DFT results

v2-sregTM run on CuCo2Si2 (P4/mbm, tetragonal), Au_Co, 1 in 12 finished: density of electronic states g(E) within roughly 0.4 eV on either side of the Fermi level = 0.338 states/eV per atom
LDA run on UPS (P4/nmm), Br substituting for S, 25% Br finished: density of electronic states g(E) within roughly 0.4 eV on either side of the Fermi level = 1.975 states/eV per atom, spin polarization near EF = 59.07 %, net μ_spin per cell = 8.373 μB, maximum spin magnetic moment on a single atom = 1.975 μB
r2SCAN+rVV10 run on NiFe7 (I4/mmm, tetragonal), neutral Vac_Ni, 32-atom cell finished: density of electronic states g(E) within roughly 0.4 eV on either side of the Fermi level = 0.570 states/eV per atom, spin polarization near EF = -54.72 %, net μ_spin per cell = 78.27 μB, maximum spin magnetic moment on a single atom = 2.925 μB
optB86b-vdW run on Sn2CoMg6 (P-62m, hexagonal), neutral Sn_Mg (13-fold site), 27-atom cell finished: density of electronic states g(E) within roughly 0.4 eV on either side of the Fermi level = 0.417 states/eV per atom, spin polarization near EF = -3.05 %, maximum spin magnetic moment on a single atom = 0.842 μB
r2SCAN run on Sn2Co3Ni6Pd (P-3m1, trigonal) finished: density of electronic states g(E) within roughly 0.4 eV on either side of the Fermi level = 0.822 states/eV per atom, spin polarization near EF = -45.68 %, maximum spin magnetic moment on a single atom = 2.080 μB
HSE06 run on Sn2CuTe2F2 (P-4m2) (remark: doubtful) finished: density of electronic states g(E) within roughly 0.4 eV on either side of the Fermi level = 0.358 states/eV per atom
HSE06+D3(BJ) run on Pt2Sn2TaSe10 (P-3m1, trigonal), +0.8% uniaxial strain along [1-100] finished: density of electronic states g(E) within roughly 0.4 eV on either side of the Fermi level = 0.154 states/eV per atom, E_strained − E_unstrained = 0.525 meV per atom, applied uniaxial stress (σ > 0 for tension) = 0.965 GPa
PBEsol run on Ni3Si (P63/mmc, hexagonal), Fe_Ni, 1 in 18 finished: density of electronic states g(E) within roughly 0.4 eV on either side of the Fermi level = 0.807 states/eV per atom, spin polarization near EF = -12.57 %, net μ_spin per cell = 2.617 μB, maximum spin magnetic moment on a single atom = 1.950 μB
HSEsol run on Ga2Zr2La (I4/mmm, tetragonal) finished: density of electronic states g(E) within roughly 0.4 eV on either side of the Fermi level = 0.910 states/eV per atom
SCAN+rVV10 run on Pd3CoTi8 (P4/mmm, tetragonal), +3% biaxial strain in the (110) plane finished: density of electronic states g(E) within roughly 0.4 eV on either side of the Fermi level = 0.751 states/eV per atom, spin polarization near EF = 1.80 %, maximum spin magnetic moment on a single atom = 1.276 μB
PBEsol run on Fe3LaSr2O9 (P-3m1, trigonal), +1% biaxial strain in the (0001) plane finished: density of electronic states g(E) within roughly 0.4 eV on either side of the Fermi level = 0.329 states/eV per atom, spin polarization near EF = -49.76 %, maximum spin magnetic moment on a single atom = 2.721 μB, E_strained − E_unstrained = 2.176 meV per atom, avg. in-plane stress (+ = tension) = 3.454 GPa; vs measured: unstrained Fe3LaSr2O9 (P-3c1): ordered moment 2.53 μB (for Fe, 5 K, neutron powder diffraction)
PBEsol run on HfFePt2 (P4/mmm) (remark: doubtful: it relaxed to a cell whose proportions differ from the given one's by over 8%) finished: density of electronic states g(E) within roughly 0.4 eV on either side of the Fermi level = 0.588 states/eV per atom, spin polarization near EF = -82.48 %, highest Γ-point phonon frequency of the simulation cell = 210.1 cm^-1, maximum spin magnetic moment on a single atom = 2.100 μB
PBEsol run on LuTi2Al3Ga (Fmm2) finished: density of electronic states g(E) within roughly 0.4 eV on either side of the Fermi level = 0.875 states/eV per atom, polycrystalline shear modulus in the Voigt-Reuss-Hill approximation = 68.74 GPa, isotropic Young's modulus in the Voigt–Reuss–Hill (VRH) scheme = 169.0 GPa, highest Γ-point phonon frequency of the simulation cell = 382.1 cm^-1, alloy formation enthalpy from the I4/mmm parent compounds LuTi2Ga4 and LuTi2Al4 = -3.414 meV per atom, Poisson's ratio (Hill) = 0.229
PBEsol run on Ni2ZrB2 (I4/mmm, tetragonal) finished: density of electronic states g(E) within roughly 0.4 eV on either side of the Fermi level = 0.565 states/eV per atom, highest Γ-point phonon frequency of the simulation cell = 680.8 cm^-1
OFR2 run on Sn3TaS8 (P-3m1, trigonal), -1.5% biaxial strain in the (0001) plane, other dimensions held finished: density of electronic states g(E) within roughly 0.4 eV on either side of the Fermi level = 0.165 states/eV per atom
HSEsol run on Pt3Ir6ZrHf2 (C2/m, monoclinic), -1.5% biaxial strain in the (001) plane finished: density of electronic states g(E) within roughly 0.4 eV on either side of the Fermi level = 0.301 states/eV per atom, E_strained − E_unstrained = 15.59 meV per atom, avg. in-plane stress (+ = tension) = -11.51 GPa
HSE06 run on Fe2AlB2 (Cmmm) finished: density of electronic states g(E) within roughly 0.4 eV on either side of the Fermi level = 0.186 states/eV per atom, spin polarization near EF = -18.47 %, maximum spin magnetic moment on a single atom = 1.813 μB; vs measured: ordered moment 1.19 μB (powder, for Fe, 2 K, saturation magnetization per Fe atom)
r2SCAN run on V3CN2 (Ima2, orthorhombic), on the lattice of Ta3CN2 finished: density of electronic states g(E) within roughly 0.4 eV on either side of the Fermi level = 0.401 states/eV per atom
PBEsol run on Ni2PtMnW2 (P4mm, tetragonal), -0.8% biaxial strain in the (100) plane finished: density of electronic states g(E) within roughly 0.4 eV on either side of the Fermi level = 0.910 states/eV per atom, maximum spin magnetic moment on a single atom = 2.616 μB, E_strained − E_unstrained = 2.589 meV per atom, avg. in-plane stress (+ = tension) = -3.957 GPa
optB88-vdW run on CoBa2B2O6 (R-3m, rhombohedral), +1.2% biaxial strain in the (0001) plane (remark: doubtful: the average over energy may be far from the value at the Fermi level itself, and can even change the other way) finished: density of electronic states g(E) within roughly 0.4 eV on either side of the Fermi level = 0.336 states/eV per atom
HISS run on CaBi (P4/mmm), neutral C interstitial, 32-atom cell (remark: doubtful) finished: density of electronic states g(E) within roughly 0.4 eV on either side of the Fermi level = 0.276 states/eV per atom
r2SCAN run on ZrTi (P-6m2), 3 + 3 superlattice finished: density of electronic states g(E) within roughly 0.4 eV on either side of the Fermi level = 1.178 states/eV per atom, orientationally averaged unscreened plasma frequency = 3.219 eV, free-carrier plasma energy in the ab plane = 3.599 eV, intraband plasma energy for polarisation parallel to the c axis = 2.276 eV, directionally averaged resistivity–mean free path product = 18.83 10⁻¹⁶ Ω m², basal-plane ρλ = 15.45 10⁻¹⁶ Ω m²
r2SCAN run on Pd9Mn2Zr (P4/mmm, tetragonal), neutral Vac_Mn, 24-atom cell finished: density of electronic states g(E) within roughly 0.4 eV on either side of the Fermi level = 0.744 states/eV per atom, spin polarization near EF = -8.69 %, net μ_spin per cell = 14.03 μB, maximum spin magnetic moment on a single atom = 4.123 μB
r2SCAN run on Pd5Ni7Ti2Sc2 (I-42m, tetragonal), +1.5% biaxial strain in the (001) plane finished: density of electronic states g(E) within roughly 0.4 eV on either side of the Fermi level = 0.739 states/eV per atom, E_strained − E_unstrained = 3.902 meV per atom, avg. in-plane stress (+ = tension) = 3.236 GPa
optB88-vdW run on TaNb7 (I4/mmm) finished: density of electronic states g(E) within roughly 0.4 eV on either side of the Fermi level = 1.439 states/eV per atom
r2SCAN run on Sn2Al2SeS3 (Fmm2, orthorhombic) finished: density of electronic states g(E) within roughly 0.4 eV on either side of the Fermi level = 0.272 states/eV per atom, highest Γ-point phonon frequency of the simulation cell = 477.1 cm^-1, alloy formation enthalpy from the I4/mcm parent compounds AlSnS2 and AlSnSe2 = -0.791 meV per atom
r2SCAN+SOC run on Hf2S (P63/mmc, hexagonal) finished: density of electronic states g(E) within roughly 0.4 eV on either side of the Fermi level = 0.440 states/eV per atom
rev-vdW-DF2 run on 3R-NbS2 finished: density of electronic states g(E) within roughly 0.4 eV on either side of the Fermi level = 0.723 states/eV per atom, polycrystalline shear modulus in the Voigt-Reuss-Hill approximation = 27.99 GPa, isotropic Young's modulus in the Voigt–Reuss–Hill (VRH) scheme = 71.57 GPa, single-crystal elastic constant C11 = 178.2 GPa, single-crystal elastic constant C12 = 65.26 GPa, single-crystal elastic constant C13 = 11.98 GPa
MS-B86bl run on Sr2Ir3AgGe4 (C222) finished: density of electronic states g(E) within roughly 0.4 eV on either side of the Fermi level = 0.574 states/eV per atom
r2SCAN run on Ni2Si (P-62m, hexagonal), In_Si (11-fold site), 1 in 9 (remark: doubtful: the average over energy may be far from the value at the Fermi level itself, and can even change the other way) finished: density of electronic states g(E) within roughly 0.4 eV on either side of the Fermi level = 0.378 states/eV per atom
HSE06 run on AlWNb2 (P4/mmm, tetragonal) finished: density of electronic states g(E) within roughly 0.4 eV on either side of the Fermi level = 0.489 states/eV per atom
WC run on Al2Nb2Ti3C3 (R-3m, rhombohedral), neutral Vac_Ti (6-fold site), 40-atom cell finished: density of electronic states g(E) within roughly 0.4 eV on either side of the Fermi level = 0.342 states/eV per atom